DFT results

In experiments on BaNb2O6 (C2221), the band gap is 3.84 eV (powder, diffuse reflectance) and the band gap is 3.77 eV (powder, diffuse reflectance).
Q: What does GW (G0W0 from r²SCAN) give for orthorhombic barium metaniobate in C2221?
A: The computed least direct gap is 4.76 eV, the quasiparticle weight at valence top is 0.74, the quasiparticle weight at conduction bottom is 0.79, the computed band gap with spin-orbit coupling is 4.75 eV and the computed least direct gap with spin-orbit coupling is 4.76 eV.